{"formula": "SnSrSe2", "sg": "No. 166", "xc": "HSE06", "computed minimum vertical gap between the valence and conduction bands [eV]": 1.59, "computed Eg (with SOC) [eV]": 1.53, "computed lowest direct energy gap with spin–orbit effects [eV]": 1.53}
{"formula": "SnHgTl2Se4", "sg": "No. 121", "observed": "band gap 1.26 eV", "xc": "HSE06", "computed minimum vertical gap between the valence and conduction bands [eV]": 1.13}
{"formula": "AlNaB14", "sg": "No. 74", "xc": "HSE06", "computed minimum vertical gap between the valence and conduction bands [eV]": 2.80, "computed Eg (with SOC) [eV]": 2.28}
{"formula": "MnSrLi2Br6", "sg": "No. 146", "xc": "HSE06", "computed minimum vertical gap between the valence and conduction bands [eV]": 5.17}